Simulation summary

TaCr4Al (F-43m)
functional: r²SCAN
ΔEf: 0.1 eV atom⁻¹

Sc3PbS (Cmcm)
functional: r²SCAN
ΔEf: -1.2 eV atom⁻¹

YTiF6 (Fm-3m)
functional: DFT-LDA
ΔEf: -3.9 eV atom⁻¹

Ca5Cr3O12Cl (P6_3)
functional: r2SCAN+U
ΔEf: -2.7 eV atom⁻¹

MnFe8Ni3 (Pmmm)
functional: HSE
remark: doubtful
ΔEf: -0.1 eV atom⁻¹

SrAl2O4 (P21)
functional: r2SCANh
ΔEf: -3.3 eV atom⁻¹
measured: formation enthalpy -2325 kJ/mol (298 K, Barin's thermochemical tables)

Sr2IrInC (P4/mmm)
functional: r²SCAN
ΔEf: -0.3 eV atom⁻¹

BaSr2Cu3As3 (R32)
functional: MS2
remark: doubtful: it includes the strain energy of another functional's geometry
ΔEf: -0.8 eV atom⁻¹

Ni (Fm-3m)
functional: r²SCAN
ΔEf: 0.0 eV atom⁻¹

Sn4GeTe5 (R-3m)
functional: r²SCAN
ΔEf: -0.2 eV atom⁻¹

Er3Fe4Ge4 (Immm)
functional: r²SCAN
ΔEf: -0.5 eV atom⁻¹

Sc3Zn4Si2 (P-62m)
functional: r2SCAN+SOC
ΔEf: -0.6 eV atom⁻¹

NiSn4 (Fmmm)
functional: GGA-PBEsol
ΔEf: -0.1 eV atom⁻¹

In5P2As2Sb (Imm2)
functional: DFT-LDA
ΔEf: -0.2 eV atom⁻¹

FeIr2Al4 (P4/mmm)
functional: r²SCAN
ΔEf: -0.7 eV atom⁻¹

SrGePN3 (Cmc2_1)
functional: r2SCAN+rVV10
ΔEf: -0.8 eV atom⁻¹

Pb4HgSe2Te3 (R3m)
functional: DFT-LDA
ΔEf: -0.3 eV atom⁻¹

NbIr3AlSi (I4/mmm)
functional: r²SCAN
ΔEf: -0.8 eV atom⁻¹

CsPbI2Br (Pnma)
functional: r2SCAN0
ΔEf: -1.3 eV atom⁻¹

WPtS3Se (Cm)
functional: optB88-vdW
ΔEf: -0.4 eV atom⁻¹

CuMn3Cr2(PO4)6 (P1)
functional: r2SCAN+U
ΔEf: -2.2 eV atom⁻¹

Mn2CoPt8 (C2/m)
functional: r²SCAN
ΔEf: -0.3 eV atom⁻¹

HfZrSn2Se4Te4 (C2/m)
functional: optPBE-vdW
remark: doubtful: it includes the strain energy of another functional's geometry
ΔEf: -0.6 eV atom⁻¹

HgP2 (P4_32_12)
functional: r²SCAN
ΔEf: 0.0 eV atom⁻¹

Ti2BN (Cmcm)
functional: r²SCAN
ΔEf: -1.4 eV atom⁻¹

BaLaCuSe3 (Cmcm)
functional: PET-MAD-S 1.6 (machine-learned potential)
ΔEf: -1.9 eV atom⁻¹

rock-salt ScP (Fm-3m)
functional: r²SCAN
ΔEf: -1.7 eV atom⁻¹
measured: formation enthalpy -343 kJ/mol (298 K, Knudsen effusion at 1767-2209 K)

SrCrCmZrO6 (R3m)
functional: r2SCAN+U
ΔEf: -3.3 eV atom⁻¹

Ba3NF3 (P2_1/m)
functional: r²SCAN
ΔEf: -2.9 eV atom⁻¹

Ba12Pt5Au (C2/m)
functional: r2SCAN+rVV10
ΔEf: -0.6 eV atom⁻¹

TaNbGaC (Pm), superlattice period 1 + 1
functional: r²SCAN
ΔEf: -0.6 eV atom⁻¹

CoPt3 (Pmm2)
functional: r²SCAN
ΔEf: 0.0 eV atom⁻¹